The measured ionization energy of F is 17.42 eV. The ionization energy of Zn is 9.39 eV. The measured ionization energy of B is 8.30 eV. The ionization energy of the Fr atom is 4.07 eV. The ionization energy of the Cm atom is 5.99 eV. Tables give the ionization energy of Eu as 5.67 eV. Ra has an ionization energy of 5.28 eV. Ba has an ionization energy of 5.21 eV. The ionization energy of Nd is 5.53 eV. The ionization energy of Cd is 8.99 eV.